First-principles data

(110)-oriented orthorhombic AgBaNaO4Si surface [P212121, #19] | the study of adsorption in HSE06 (starting from r²SCAN's structures) | CO adsorption energy (HSE06) -0.27 eV
cubic AlF6La [Fm-3m, #225] | SevenNet-l3i5 (machine-learned potential) | wavenumber of the lowest-lying optical phonon at the Brillouin zone centre (negative if imaginary) -26.17 cm^-1
P6/mmm SrAg5(0001) on Fm-3m Mg2Sn(111) | r²SCAN+rVV10 | minimum interfacial distance 2.64 Å | interfacial dipole 1.09 eV
monoclinic ordered Sn0.4Si0.3Ge0.3 [Cm, #8] | r²SCAN+rVV10 | enthalpy of formation 0.08 eV/atom
triclinic potassium europium double molybdate [P-1, #2], at T = 600 K | r²SCAN | size of cubic forces relative to harmonic forces in per cent for classical thermal motion 21 | 4ph percentage of the scattering rate of heat-carrying modes 20 | off-diagonal contribution to lattice thermal conductivity in percent 49
cubic ScZr3 [Pm-3m, #221] | GGA-PBEsol | volume per atom 22.3 A^3/atom
LaCoGeSi [P21/m] | r²SCAN | plasma frequency ωp 3.25 eV | vF,rms 4.15 ×10⁵ m/s | resistivity–mean free path product (ρλ) 20.4 ×10⁻¹⁶ Ω m² | smallest intraband plasma frequency 2.64 eV | largest intraband plasma frequency 3.75 eV | ρ × λ (best axis) 15.8 ×10⁻¹⁶ Ω m²
Ag2Au4Zn5 [C2/m] | r²SCAN | ε1 at 633 nm -23 | ε″(633 nm) 12
(110)-oriented tetragonal AlCo2Ir surface [P4/mmm, #123], 5.5 Å thick film | DFT-LDA | maximum spin magnetic moment on a single atom 0.703 μB
rhombohedral B6Ba7O18Rh [R-3, #148] | r²SCAN | Ba root mean square displacement (1D RMSD) at 298 K 0.100 Å | Rh root mean square displacement (1D RMSD) at 298 K 0.071 Å | B root mean square displacement (1D RMSD) at 298 K 0.089 Å | O root mean square displacement (1D RMSD) at 298 K 0.106 Å
monoclinic AsBa6Bi2S [P21/c, #14] | r²SCAN+rVV10 | total magnetic moment per atom 0.10 Bohr magnetons per atom
rhombohedral Gd6O12W [R-3, #148] | r²SCAN | F_vib including zero-point energy at 50 K 58 meV atom⁻¹ | F_vib including zero-point energy at 100 K 55 meV atom⁻¹ | F_vib including zero-point energy at 200 K 44 meV atom⁻¹ | F_vib including zero-point energy at 298 K 25 meV atom⁻¹ | F_vib including zero-point energy at 600 K -73 meV atom⁻¹ | F_vib including zero-point energy at 1000 K -258 meV atom⁻¹
bcc chromium | r²SCAN | volume per atom 13.0 A^3/atom; vs experiment: volume = 11.99 Å³/atom (diffraction)
orthorhombic Ga2Ge2Sr [Pnma, #62] | r²SCAN | Ga 4s orbital occupancy per atom 1.1 | centre of gravity of the occupied Ga 4s states with respect to the Fermi energy -7.24 eV | Ga 4p orbital occupancy per atom 2.2 | centre of gravity of the occupied Ga 4p states with respect to the Fermi energy -4.22 eV | Ge 4s orbital occupancy per atom 1.3 | centre of gravity of the occupied Ge 4s states with respect to the Fermi energy -8.99 eV
AgCuAu3Sn3 [P3m1], +3% biaxial strain in the (10-10) plane | r²SCAN | DOS within ~0.2 eV of EF 0.351 states/eV per atom | average in-plane stress (tensile positive) 1.943 GPa
rhombohedral gadolinium iodide [R-3, #148] | r²SCAN+U, at the ground state's structure | predicted Ce³⁺ 5d level position below the host CBM 0.33 eV
hexagonal Ni3Ta4 [P6/mmm, #191] | r²SCAN | bulk modulus B0 226 GPa
rhombohedral Hf3VZn8 [R3m, #160] | r²SCAN (remark: metallic, and in good metals electrons carry most of the heat) | B/G 1.63 | longitudinal speed of sound 4.76 km s⁻¹ | transverse sound velocity 2.76 km s⁻¹ | mean sound velocity vm 3.07 km s⁻¹ | Debye temperature θD 365 K | minimal lattice thermal conductivity (k_min) 0.92 W/(m K)
trigonal ordered Zr0.75Ti0.25Sb0.5As0.5 [P3m1, #156], P3m1 ordering, 20% unlike pairs | PET-MAD-S 1.6 (machine-learned potential) | volume per atom 21.6 A^3/atom
Ca(SCN)2 [C2/c], Li on Ca's site | r²SCAN with HSE06 band edges (remark: further charges may be stable) | full width at half maximum of the emission band at room temperature for electron capture at charge 0 0.59 eV
Ba3V2O7 [I4/mmm], spins ferromagnetic | GGA-PBEsol | total magnetic moment per atom 0.04 Bohr magnetons per atom
tetragonal ordered Sr0.5Ca0.5FeAsF [P4mm, #99], at T = 600 K | r²SCAN | frequency below which phonons contribute 50% of κL 62 cm^-1 | frequency below which phonons contribute 90% of κL 199 cm^-1
trigonal ordered SrIn1.5Al0.5 [P3m1, #156] | r²SCAN (remark: metallic, and in good metals electrons carry most of the heat) | B/G 1.23 | longitudinal speed of sound 4.03 km s⁻¹ | transverse sound velocity 2.51 km s⁻¹ | mean sound velocity vm 2.77 km s⁻¹ | Debye temperature θD 269 K | minimal lattice thermal conductivity (k_min) 0.54 W/(m K)
HoPO4 [I41/amd], at 600 K | r²SCAN | lattice contribution to the thermal conductivity parallel to a 6.9 W/(m K) | lattice thermal conductivity along the b axis 6.9 W/(m K) | phonon thermal conductivity parallel to c 9.3 W/(m K)
hexagonal SrZn2 [P63/mmc, #194] | r²SCAN | partial DOS of Sr 4d states at EF per eV and Sr atom 0.74 | partial DOS of Zn 3d states at EF per eV and Zn atom 0.007
NaMgIrO4 [Imma] | r²SCAN | energy above the convex hull 30 meV atom⁻¹ | cohesive energy Ec 4.71 eV/atom | density ρ 5.94 g/cc | formation enthalpy with spin-orbit coupling -1.678 eV/atom
orthorhombic HgMg2 [Pnma, #62] | r²SCAN | average partial charge on magnesium by Bader partitioning 1.46 e | average partial charge on mercury by Bader partitioning -2.92 e
fluorite-type PtAl2 [Fm-3m] | r²SCAN | plasma frequency ωp 8.19 eV | vF,rms 10.8 ×10⁵ m/s | resistivity–mean free path product (ρλ) 8.16 ×10⁻¹⁶ Ω m²
Rh2Pt [P-3m1] | r²SCAN | electric field gradient asymmetry η at the rhodium nucleus 0.00
BaGe2O5 [Cmce], Er on Ba's site, in the growth that favours it most | r²SCAN with HSE06 band edges (remark: further charges may be stable) | defect formation energy E^f for a mid-gap Fermi level 0.68 eV
SrAuCuGe2 [I-4m2] | DFT-LDA (remark: without LO-TO splitting) | ω_max(Γ) 235 cm^-1
PrP3O9·3H2O [P-6] | r²SCAN | first-neighbor distance r(H–O) 0.97 Å | first-neighbor distance r(P–O) 1.49 Å | first-neighbor distance r(Pr–O) 2.51 Å